What is the electron affinity of barium? It is 0.14 eV. The element silver has an electron affinity of 1.30 eV. The electron affinity of osmium is 1.08 eV. The measured electron affinity of chlorine is 3.61 eV. Indium has an electron affinity of 0.38 eV.